DFT results

N-type conduction in Ga3Ag3SiSe8 in P-4, no. 81 was studied in r2SCAN + spin-orbit coupling, where its S (900 K, doping 1e+18 cm⁻³) equals -413 μV K⁻¹, its S (900 K, doping 1e+19 cm⁻³) equals -224 μV K⁻¹ and its S (900 K, doping 1e+20 cm⁻³) equals -82 μV K⁻¹. Within PBEsol, YRhC2 in Amm2 (+1% uniaxial strain along [010]) is found to have a lowest Γ-point phonon frequency excluding acoustic modes (imaginary reported as negative) of 158.9 cm^-1. SnHfCl6 in R-3, no. 148 was studied in r2SCAN+rVV10, where its volume per atom equals 26.7 Å³/atom. SnSr2O4 in Cmce, no. 64 was studied in r²SCAN, where its hydrostatic pressure coefficient of the energy gap equals 72.7 meV/GPa, its calculated ∂Eg/∂(ln V) equals -8.99 eV, its calculated volume deformation potential of the minimum direct band gap equals -8.73 eV and its inverse volume compressibility equals 124 GPa. When SnSr2O4 (I4/mmm) is measured, the bulk modulus is 122 GPa (powder, synchrotron XRD in a diamond anvil cell).